- Ba8Sb4H2O (I4/mmm, 30 atoms per cell, X-ray diffraction): conventional cell volume (measured) 1010 Å³
- PtSe2 (CdI2 type, P-3m1, Z = 1): conventional cell volume (measured) 61 Å³